When a freestanding sheet of TaSSe (untwisted bilayer, Se facing a hollow of the other layer) is calculated with r2SCAN, the DOS within ~0.2 eV of E_F is 0.763 states/eV per atom.

When CaMgF2I2 (R-3m) is calculated with HSE06@PBE, the theoretical direct gap E_g,dir is 4.613 eV.

We ran r2SCAN on Ta3HfC4 (I4/mmm) and found that its compression modulus is 317 GPa.

When Lu2Ni3B6 (Cmmm) is calculated with PBE, the atomic volume is 10 Å^3/atom. Measurements on it find a volume of 10.29 Å³/atom (diffraction).

When ordered Cd0.5Zn0.5Cl2 (I-4) (-1% isotropic strain within the (100) plane) is calculated with PBEsol, the theoretical direct gap E_g,dir is 3.469 eV.

We ran r2SCAN on KLi2Gd2As3 (P-6m2) and found that its maximum local magnetic moment is 7.03 Bohr magnetons, its magnetization is 0.85 T, its absolute DOS spin polarization at E_F is 100 % and its magnetic energy difference ΔE = E_other − E_FM (lowest-energy other order) is 0.0 meV per magnetic atom.

We ran PBEsol on ordered Hf0.5Ti0.5C (P4/mmm) and found that its atomic volume is 11 Å^3/atom.

When ZrO2: monoclinic ZrO2 with 1 H added, in charge state +1, structure b52e6f is calculated with PBEsol, the energy relative to the starting structure is -0.54 eV.

We ran r2SCAN on the (001) face of WMo2 (Cmcm) (film thickness 6.7 Å) and found that its theoretical electronic band gap is 0.0 eV.

When MoTcZn (I4mm) is calculated with r2SCAN, the density is 9.85 g cm⁻³, the formation energy with respect to competing phases is 73 meV/atom, the cohesive energy E_c is 4.45 eV atom⁻¹ and the density of states at the Fermi level is 0.75 per eV per atom.

We ran r²SCAN+rVV10 on CsLiHf2S5 (Cm) and found that its net magnetization is 0.0 μ_B/atom.

When TaRhAl2 (P4/mmm) (with the lattice vectors of TaRhCo2) is calculated with LDA, the DOS within ~0.2 eV of E_F is 0.459 states/eV per atom and the ⟨v_F⟩ is 5.515 10⁵ m/s.

When Pa3UN6 (P3m1) is calculated with PBE, the density is 11.77 g cm⁻³, the formation energy with respect to competing phases is 65 meV/atom, the cohesive energy E_c is 7.44 eV atom⁻¹ and the density of states at the Fermi level is 1.04 per eV per atom.

When ordered Cd0.4Zn0.6S (R3m) is calculated with PBEsol, the theoretical direct gap E_g,dir is 1.332 eV.

We ran PBEsol on ordered HfSn0.5Si0.5O4 (I-4m2) (remark: doubtful) and found that its hole effective mass m_h* harmonically averaged over directions is 3.805 m_e.

When Co9NiH2 (R-3m) (double counting: fixed, kelvin: 600) is calculated with PBEsol+DMFT at 600 K with a fixed double counting, the DMFT magnetic-ion character of the band-edge states (lesser of the two edge values, 0 if there is no gap or a broad band defines it) is 0.0 %.